Computed values

formula; symmetry; method; result; experiment
hexagonal MoW₂Se₂S₄; No. 187; r2SCAN+rVV10 shifted to the HSE06 gap; "refractive index at long wavelengths 3.37; electronic permittivity 11.3; refractive index at 589 nm 4.35; birefringence at long wavelengths 0.739; birefringence at 589 nm 1.797; onset of direct absorption at 1 per μm 2.09 eV"; -
monoclinic OsCuTlCl₆; No. 5; r2SCAN+rVV10 shifted to the HSE06 gap; "refractive index at long wavelengths 2.77; electronic permittivity 7.65; refractive index at 589 nm 1.51; birefringence at long wavelengths 1.017; birefringence at 589 nm 1.219; onset of direct absorption at 1 per μm 0.96 eV"; -
tetragonal MnB₂H₈; No. 142; r2SCAN shifted to the HSE06 gap; "refractive index at long wavelengths 1.72; electronic permittivity 2.95; refractive index at 589 nm 1.74; birefringence at long wavelengths 0.023; birefringence at 589 nm 0.024; Abbe number 40"; -
monoclinic TaTl₂LiS₄; No. 5; r2SCAN+rVV10 shifted to the HSE06 gap; "refractive index at long wavelengths 2.53; electronic permittivity 6.38; refractive index at 589 nm 2.75; birefringence at long wavelengths 0.044; birefringence at 589 nm 0.053; onset of direct absorption at 1 per μm 2.82 eV"; -
Cs2Rb4ZnFeO5; Cm; r2SCAN+U shifted to the HSE06 gap; "refractive index at long wavelengths 1.82; electronic permittivity 3.32; refractive index at 589 nm 1.90; birefringence at long wavelengths 0.018; birefringence at 589 nm 0.032; onset of direct absorption at 1 per μm 2.57 eV"; -
BaMgBiI; R-3m; r2SCAN+rVV10 shifted to the HSE06 gap; "refractive index at long wavelengths 2.66; electronic permittivity 7.07; refractive index at 589 nm 3.34; birefringence at long wavelengths 0.078; birefringence at 589 nm 0.426; onset of direct absorption at 1 per μm 1.96 eV"; -
rhombohedral TlCuSe₂O₈; No. 148; r2SCAN shifted to the HSE06 gap; "refractive index at long wavelengths 2.21; electronic permittivity 4.86; refractive index at 589 nm 2.36; birefringence at long wavelengths 0.012; birefringence at 589 nm 0.084; onset of direct absorption at 1 per μm 1.52 eV"; -
tetragonal Ti₂Sc₂O₅Se₂; No. 139; r2SCAN shifted to the HSE06 gap; "refractive index at long wavelengths 2.59; electronic permittivity 6.70; refractive index at 589 nm 2.89; birefringence at long wavelengths 0.089; birefringence at 589 nm 0.063; onset of direct absorption at 1 per μm 2.25 eV"; -
Li2AgTcCl8; C2/m; r2SCAN shifted to the HSE06 gap; "refractive index at long wavelengths 2.41; electronic permittivity 5.82; birefringence at long wavelengths 0.964; birefringence at 589 nm 3.047; onset of direct absorption at 1 per μm 1.37 eV"; -
rhombohedral Bi₃O₇As; No. 160; r2SCAN shifted to the HSE06 gap + spin-orbit coupling; "refractive index at long wavelengths 2.24; electronic permittivity 5.02; refractive index at 589 nm 2.35; birefringence at long wavelengths 0.089; birefringence at 589 nm 0.112; Abbe number 14"; -
orthorhombic ZnGdCsSe₃; No. 63; r2SCAN+rVV10 shifted to the HSE06 gap; "refractive index at long wavelengths 2.31; electronic permittivity 5.32; refractive index at 589 nm 2.44; birefringence at long wavelengths 0.121; birefringence at 589 nm 0.158; Abbe number 12"; -
Li3Er2ScSe6; C2/m; r2SCAN shifted to the HSE06 gap; "refractive index at long wavelengths 2.51; electronic permittivity 6.28; refractive index at 589 nm 2.70; birefringence at long wavelengths 0.128; birefringence at 589 nm 0.186; onset of direct absorption at 1 per μm 3.20 eV"; -
rhombohedral BiScB₂O₆; No. 148; r2SCAN shifted to the HSE06 gap + spin-orbit coupling; "refractive index at long wavelengths 2.02; electronic permittivity 4.08; refractive index at 589 nm 2.08; birefringence at long wavelengths 0.074; birefringence at 589 nm 0.080; Abbe number 25"; -
SrLaAlO4; I4mm; r2SCAN shifted to the HSE06 gap; "refractive index at long wavelengths 1.94; electronic permittivity 3.77; refractive index at 589 nm 1.97; birefringence at long wavelengths 0.027; birefringence at 589 nm 0.028; Abbe number 46"; "SrLaAlO4 (alloy, I4/mmm): refractive index = 1.9754 (in the basal plane, ellipsometry at 488 nm); SrLaAlO4 (tetragonal, I4/mmm): electronic permittivity = 4.2 (along c, infrared reflectance)"
tetragonal CaSrF₄; No. 123; r2SCAN shifted to the HSE06 gap; "refractive index at long wavelengths 1.46; electronic permittivity 2.14; refractive index at 589 nm 1.47; birefringence at long wavelengths 0.001; birefringence at 589 nm 0.001; Abbe number 110"; -
BaMnF4; I4/mcm; r2SCAN+U shifted to the HSE06 gap; "refractive index at long wavelengths 1.50; electronic permittivity 2.26; refractive index at 589 nm 1.51; birefringence at long wavelengths 0.004; birefringence at 589 nm 0.004; Abbe number 76"; BaMnF4 (Cmc21): refractive index = 1.505 (at 589 nm, greatest principal value)
monoclinic AcLa₂Cs₃S₆; No. 12; r2SCAN+rVV10 shifted to the HSE06 gap; "refractive index at long wavelengths 2.11; electronic permittivity 4.47; refractive index at 589 nm 2.21; birefringence at long wavelengths 0.072; birefringence at 589 nm 0.089; Abbe number 16"; -
monoclinic Cs₂CrCl₅·4H₂O; No. 15; r2SCAN+U shifted to the HSE06 gap; "refractive index at long wavelengths 1.59; electronic permittivity 2.54; refractive index at 589 nm 1.61; birefringence at long wavelengths 0.096; birefringence at 589 nm 0.107; Abbe number 43"; -
tetragonal TiMgCu₂Se₄; No. 121; r2SCAN shifted to the HSE06 gap; "refractive index at long wavelengths 2.86; electronic permittivity 8.18; refractive index at 589 nm 3.67; birefringence at long wavelengths 0.244; birefringence at 589 nm 0.632; onset of direct absorption at 1 per μm 1.84 eV"; -
RbBaTaS4; Pnma; r2SCAN+rVV10 shifted to the HSE06 gap; "refractive index at long wavelengths 2.20; electronic permittivity 4.84; refractive index at 589 nm 2.32; birefringence at long wavelengths 0.022; birefringence at 589 nm 0.041; Abbe number 13"; -
orthorhombic Cr₅O₁₂; No. 60; r2SCAN+U shifted to the HSE06 gap; "refractive index at long wavelengths 2.35; electronic permittivity 5.54; refractive index at 589 nm 2.51; birefringence at long wavelengths 0.058; birefringence at 589 nm 0.079; Abbe number 10"; -
monoclinic Rb₂CN₂; No. 12; r2SCAN shifted to the HSE06 gap; "refractive index at long wavelengths 1.71; electronic permittivity 2.92; refractive index at 589 nm 1.74; birefringence at long wavelengths 0.386; birefringence at 589 nm 0.427; Abbe number 30"; -
triclinic C₁₂H₁₅NO₄; No. 2; r2SCAN+rVV10 shifted to the HSE06 gap; "refractive index at long wavelengths 1.79; electronic permittivity 3.21; refractive index at 589 nm 1.92; birefringence at long wavelengths 0.435; birefringence at 589 nm 0.688; onset of direct absorption at 1 per μm 2.58 eV"; -
monoclinic KAlS₂O₈; No. 12; r2SCAN shifted to the HSE06 gap; "refractive index at long wavelengths 1.55; electronic permittivity 2.41; refractive index at 589 nm 1.56; birefringence at long wavelengths 0.020; birefringence at 589 nm 0.020; Abbe number 92"; KAlS2O8 (P321): refractive index = 1.545 (at 589 nm, only one index listed)
rhombohedral HoCa₂SbO₆; No. 146; r2SCAN shifted to the HSE06 gap; "refractive index at long wavelengths 1.86; electronic permittivity 3.45; refractive index at 589 nm 1.89; birefringence at long wavelengths 0.025; birefringence at 589 nm 0.026; Abbe number 46"; -
orthorhombic AuP; No. 74; r2SCAN shifted to the HSE06 gap; "refractive index at long wavelengths 3.19; electronic permittivity 10.2; refractive index at 589 nm 4.02; birefringence at long wavelengths 0.318; birefringence at 589 nm 0.877; onset of direct absorption at 1 per μm 1.87 eV"; -
monoclinic ScCo₂RbBr₈; No. 12; r2SCAN+U+rVV10 shifted to the HSE06 gap; "refractive index at long wavelengths 1.86; electronic permittivity 3.47; refractive index at 589 nm 1.92; birefringence at long wavelengths 0.035; birefringence at 589 nm 0.040; Abbe number 20"; -
tetragonal Nb₂BaO₆; No. 83; r2SCAN shifted to the HSE06 gap; "refractive index at long wavelengths 2.22; electronic permittivity 4.94; refractive index at 589 nm 2.31; birefringence at long wavelengths 0.084; birefringence at 589 nm 0.107; Abbe number 19"; -
cubic FeNaK₂Cl₆; No. 225; r2SCAN+U+rVV10 shifted to the HSE06 gap; "refractive index at long wavelengths 1.76; electronic permittivity 3.10; refractive index at 589 nm 1.83; Abbe number 13; onset of direct absorption at 1 per μm 3.27 eV; calculated onset above band gap 0.22 eV"; -
hexagonal AlSr₃Na₃P₄; No. 186; r2SCAN+rVV10 shifted to the HSE06 gap; "refractive index at long wavelengths 2.56; electronic permittivity 6.53; refractive index at 589 nm 2.91; birefringence at long wavelengths 0.011; birefringence at 589 nm 0.004; onset of direct absorption at 1 per μm 1.99 eV"; -
triclinic FeLiHP₂O₇; No. 2; r2SCAN+U shifted to the HSE06 gap; "refractive index at long wavelengths 1.65; electronic permittivity 2.72; refractive index at 589 nm 1.67; birefringence at long wavelengths 0.056; birefringence at 589 nm 0.057; Abbe number 66"; -
monoclinic Fe₅O₇; No. 8; r2SCAN+U shifted to the HSE06 gap; "refractive index at long wavelengths 2.56; electronic permittivity 6.57; refractive index at 589 nm 2.48; birefringence at long wavelengths 0.168; birefringence at 589 nm 0.988; onset of direct absorption at 1 per μm 1.45 eV"; -